First-principles data

[r²SCAN with HSE06 band edges] crystalline Mg on amorphous Al2O3 (remark: a learned potential made the glass; doubtful): p-type SBH = 4.946 eV
[r²SCAN+U+rVV10] Mn2PbRbCl8 (P-3, trigonal): magnetisation μ_0M = 0.31 T
[HSE06 hybrid DFT] Zn3NdP3 (P6_3/mmc, hexagonal) (remark: 4f levels left out): calculated lowest direct bandgap = 1.76 eV
[DFT (PBEsol)] InAlGa2Sb4 (I-4): Voigt–Reuss–Hill shear modulus = 27.66 GPa, VRH-averaged elastic modulus E = 70.04 GPa, largest normal-mode wavenumber at the simulation cell's Brillouin-zone center = 297.6 1/cm, ΔH_mix relative to InAl3Sb4 (I-42m) and InGa3Sb4 (I-42m) = 1.507 meV per atom, ν (Hill average) = 0.266, empirical-model Hv = 4.177 GPa
[r2SCAN meta-GGA] PaCF (R-3m): heat of formation = -2.02 eV atom⁻¹
[r2SCAN meta-GGA] Zn2As2O7 (C2/c, monoclinic): Bader partial charge averaged over Zn sites = 1.44 e, Bader partial charge averaged over As sites = 2.87 e, Bader partial charge averaged over O sites = -1.23 e
[r²SCAN+U] TiPaMnO6 (C2/c, monoclinic): principal component of the electric field gradient at the manganese site = -2.34 ×10²¹ V/m², EFG asymmetry (Mn) = 0.93, magnitude of the Mn quadrupole coupling constant = 18.6 MHz, frequency of the uppermost Mn NQR line = 4.99 MHz, principal component of the electric field gradient at the titanium site = 5.52 ×10²¹ V/m², EFG asymmetry (Ti) = 0.37
[GW (G₀W₀@r²SCAN)] Nb2O5 (C2, monoclinic): calculated lowest direct bandgap = 3.74 eV, Z(VBM) = 0.75, spectral weight of the quasiparticle peak at the CBM = 0.78, calculated E_g (with SOC) = 3.18 eV, calculated smallest direct gap including spin–orbit coupling (SOC) = 3.74 eV [experimental value: Nb2O5 (orthorhombic T-phase, Pbam): band gap 3.42 eV (powder, UV-vis spectroscopy); Nb2O5 (phase not stated): band gap 3.4 eV (approximate)]